Computed values

With DFT (r2SCAN), we obtain for CsF<sub>4</sub>IO [Pnma, No. 62] a mean phonon frequency (Cs) of 55 cm-1, a mean phonon frequency (I) of 200 cm-1, a mean phonon frequency (O) of 447 cm-1 and a mean phonon frequency (F) of 242 cm-1.

Calculations on Fe<sub>3</sub>NiPt<sub>12</sub> [P4/mmm, No. 123] with DFT (r2SCAN) yield a states at Fermi level with spin-orbit coupling of 0.70 per eV per atom and a cohesive energy with spin-orbit coupling of 5.24 eV/atom.

Calculations on Mn<sub>2</sub>NiSn<sub>3</sub> [Cmmm, No. 65] with DFT (r2SCAN) yield an energy of formation of -0.1 eV/atom.

With WC, we obtain for ZrIrCoAl [F-43m] a density of states within about 0.2 eV of the Fermi level of 0.349 states/eV per atom, a mean Fermi velocity of 3.884 10⁵ m/s, a spin polarisation near the Fermi level of 75.18 % and a largest spin moment on one atom of 0.967 μB.

Calculations on Cs4(O2)F3 [C2/c] with hybrid DFT (HSE06) yield a computed least direct gap of 2.65 eV.

Calculations on the 121Sb Mössbauer resonance in Au<sub>3</sub>Pd<sub>12</sub>Sb [P4/mmm, No. 123] with DFT (r2SCAN) yield an isomer shift against InSb (Sb) of 1.23 mm/s, a quadrupole coupling (Sb) of 1.64 mm/s, a field gradient Vzz (Sb) of -3.74 ×10²¹ V/m² and a field gradient's asymmetry (Sb) of 0.00.

With r2SCAN+rVV10, we obtain for a-Hf<sub>0.53</sub>Y<sub>0.47</sub>O<sub>1.24</sub>N<sub>0.35</sub> (remark: a learned potential made the glass; this method failed its lab check; its conductivities tend to be low) a Allen-Feldman thermal conductivity (600 K) of 0.939 W/(m K).

With SOGGA, we obtain for AlCoCuTa [Pmm2, No. 25] a computed band gap of 0.0 eV.

With DFT (r2SCAN), we obtain for AgMg(SO4)2 [C2/m] an electrons per atom (filled shells, Ag 4d) of 9.4, a band centre from the valence band top (filled shells, Ag 4d) of -2.67 eV, an electrons per atom (filled shells, S 3p) of 1.2, a band centre from the valence band top (filled shells, S 3p) of -6.74 eV, an electrons per atom (filled shells, O 2p) of 4.9 and a band centre from the valence band top (filled shells, O 2p) of -3.53 eV.

Calculations on In<sub>2</sub>Ni<sub>3</sub>S<sub>2</sub> shandite(10-11) (top layer a half layer of NiIn, then S) with DFT (r2SCAN) yield a work function of 4.7 eV.

With PBE0, we obtain for the W-O pair (W<sub>Hf</sub>–O<sub>i</sub>) in baddeleyite-type HfO<sub>2</sub> a binding energy (positive if they attract) (W_Hf(+2) + O_i(-2) → W_Hf–O_i(0)) of 1.25 eV and a binding energy (positive if they attract) (W_Hf(+1) + O_i(-2) → W_Hf–O_i(-1)) of 0.74 eV.

Calculations on Mo3Co3Ag2 [Pmm2] with AM05 yield a density of states within about 0.2 eV of the Fermi level of 1.098 states/eV per atom, a spin polarisation near the Fermi level of -23.44 % and a largest spin moment on one atom of 1.419 μB.

With PET-OMAD-S (machine-learned potential), we obtain for BiCuS<sub>2</sub> [R-3m, No. 166] a volume of 27 Å³/atom. Experimentally, BiCuS2 (Pnma) has a volume of 21.81 Å³/atom (diffraction).

Calculations on LaMnO<sub>3</sub> [P4/mbm, No. 127] with r2SCAN+U yield a nearest neighbours (Mn–O) of 1.98 Å and a nearest neighbours (La–O) of 2.53 Å.

With hybrid DFT (HSE06), we obtain for FeMn<sub>2</sub>O<sub>6</sub>W [P1, No. 1] a sizes of the largest moments within atomic spheres (Mn) of 4.18 μB and a sizes of the largest moments within atomic spheres (Fe) of 3.39 μB.

Calculations on F<sub>6</sub>K<sub>4</sub>Zn [R-3c, No. 167] with r2SCAN shifted to the HSE06 gap yield a refractive index at 589 nm (across c) of 1.42 and a refractive index at 589 nm (along c) of 1.43.

Calculations on C<sub>2</sub>FeN<sub>2</sub>Sr<sub>2</sub> [Ibam, No. 72] with DFT (r2SCAN) yield a field gradient Vzz (Sr) of -3.32 ×10²¹ V/m², a field gradient's asymmetry (Sr) of 0.94, a quadrupole coupling size (Sr) of 24.5 MHz, a highest NQR line (Sr) of 3.78 MHz, a field gradient Vzz (Fe) of -8.35 ×10²¹ V/m² and a field gradient's asymmetry (Fe) of 0.10.

With DFT (r2SCAN), we obtain for Mo<sub>3</sub>NNi<sub>2</sub> [P4<sub>1</sub>32, No. 213] a volume of 12 Å³/atom. Measurements on it find a volume of 12.17 Å³/atom (diffraction).

With r2SCAN+U, we obtain for Ni<sub>2</sub>O<sub>7</sub>Y<sub>2</sub> [Fd-3m, No. 227] a mean on site force constant (Y) of 248 N/m, a mean on site force constant (Ni) of 452 N/m and a mean on site force constant (O) of 221 N/m.

Calculations on Ba<sub>5</sub>Bi<sub>2</sub>O<sub>10</sub> [Cc, No. 9] (at 300 K) with DFT (r2SCAN) yield a frequency below which heat is carried in 100 nm grains (50%) of 34 cm-1 and a frequency below which heat is carried in 100 nm grains (90%) of 379 cm-1.

With r2SCAN with HSE06 band edges, we obtain for an O vacancy defect (Vac<sub>O</sub>) in BaO<sub>9</sub>Ti<sub>4</sub> [Pmmn, No. 59] (site 4e at 0.25 0.6 0.94) (remark: further charges may be stable) a zero phonon line (hole capture at charge +1) of 3.64 eV, a relaxation energy (hole capture at charge +1) of 0.97 eV, a mean phonon energy (hole capture at charge +1) of 81 meV, a lower bound on the Huang Rhys factor (hole capture at charge +1) of 12.0, a classical barrier to nonradiative capture (hole capture at charge +1) of 1.86 eV and an emission peak if radiative (hole capture at charge +1) of 2.68 eV.

Calculations on brannerite-type MgO<sub>6</sub>V<sub>2</sub> [C2/m, No. 12] with vdW-DF-cx yield a lattice constant a of 9.283 Å, a lattice constant b of 3.476 Å, a lattice constant c of 6.696 Å and a cell angle β of 113.34 degrees. In the lab, MgO6V2 (C2/m) shows a = 9.296, b = 3.5, c = 6.741 Å (monoclinic brannerite-type, powder XRD, on the paper's own axes).

With DFT (r2SCAN), we obtain for Au<sub>8</sub>Cu<sub>3</sub>In<sub>2</sub> [Cmmm, No. 65] a colour CIELAB (L*) of 86, a colour CIELAB (a*) of 6, a colour CIELAB (b*) of 10 and a colour CIELAB (C*) of 12.

With hybrid DFT (HSE06), we obtain for the (111) surface of galena (PbS) [Fm-3m] (ending in half a plane of Pb over S, from the bulk band edges) a surface electron affinity of 3.1 eV. Experiment gives PbS (Fm-3m) a surface electron affinity of 4.6 eV (300 K).

Calculations on the SrHg(110) (Pm-3m)/CdS(110) (F-43m) interface with r2SCAN+rVV10 yield a shortest distance across of 2.95 Å and an interface dipole of -2.08 eV.

Calculations on AuIn<sub>5</sub>Te<sub>8</sub> [C2, No. 5] (at 600 K) with r2SCAN+rVV10 yield a median free path (heat carriers) of 15 nm, a median speed (heat carriers) of 1.3 km/s and a median lifetime (heat carriers) of 8.8 ps.

Calculations on Mg-site Zn (Zn<sub>Mg</sub>) in alpha-MgO<sub>4</sub>S with r2SCAN with HSE06 band edges yield a unpaired electrons (charge 0) of 0.00, a unpaired electrons (charge -1) of 1 and a unpaired electrons (charge -2) of 0.00.

With DFT (r2SCAN), we obtain for BBi<sub>3</sub>O<sub>6</sub> [Pnma, No. 62] an electron mass (along a) of 0.75 m_e, an electron mass (along c) of 1.1 m_e and an electron mass (along b) of 2.1 m_e.

With MS0, we obtain for Ba<sub>3</sub>S<sub>8</sub>Sn<sub>2</sub>Sr [C2, No. 5] an energy of formation of -1.6 eV/atom.

With DFT (r2SCAN), we obtain for CoZn2In [P21] an energy of formation of 0.0 eV/atom.

With DFT (LDA), we obtain for AuI<sub>2</sub>Na<sub>3</sub> [I4/mmm, No. 139] a lowest optical phonon at the zone centre (negative if imaginary) of 13.53 cm⁻¹, a mean electronic relative permittivity of 4.487, a long-wavelength refractive index (mean over directions) of 2.118 and a birefringence (extraordinary less ordinary index) of -0.024.

With DFT (r2SCAN), we obtain for the (110) surface of K3MoN3 [Cmcm] a surface ionization energy of 3.0 eV.